Compound	Space group	Case	lab value	Theory	Remark	Magnetization M [μB per atom]
K<sub>2</sub>MnGeF<sub>6</sub>	R-3	-2% equibiaxial strain in (0001)	-	WC	-	0.5
Ba<sub>8</sub>IrO<sub>2</sub>	C2/m	-	-	r²SCAN+rVV10	-	0.1
MnCo<sub>2</sub>	Fd-3m	in the TiCo<sub>2</sub> lattice	-	PBEsol+SOC	-	2.2
Ti3MoRu3Co	P4mm	-	-	PBEsol	-	0.2
Tl<sub>2</sub>VBr<sub>2</sub>Cl<sub>4</sub>	C2/m	-	-	r²SCAN+U+rVV10	-	0.0
MoTeO<sub>6</sub>	R-3	-	-	r²SCAN	-	0.0
U2Ni9Al	Immm	-	-	PBEsol	the magnetic order is undecided	0.0
KYbAsS4	P21/m	-	-	r²SCAN+rVV10	-	0.0
L12-ordered Fe<sub>3</sub>Pt	-	magnetic ordering: UUD	Fe0.75Pt0.25 (Pm-3m): saturation moment per atom = 2.15 μB	r²SCAN	-	0.7
K3BaBi4O12	Im-3m	-	-	r²SCAN+rVV10	-	0.0
Rh3Ni	P63/mmc	at 8 GPa	-	vdW-DF-cx	-	0.4
KFe<sub>2</sub>S<sub>3</sub>	Cmcm	-	-	r²SCAN	-	0.0
MgFe<sub>2</sub>Ir<sub>4</sub>Al	P4/mmm	-	-	r²SCAN	-	1.1
La<sub>2</sub>MnRh<sub>2</sub>	Immm	-	-	r²SCAN	-	0.8
Ca<sub>2</sub>YNbO<sub>6</sub>	P2<sub>1</sub>/c	-	-	r²SCAN	-	0.0
RuZn<sub>2</sub>	I4<sub>1</sub>/amd	-	-	r²SCAN	-	0.3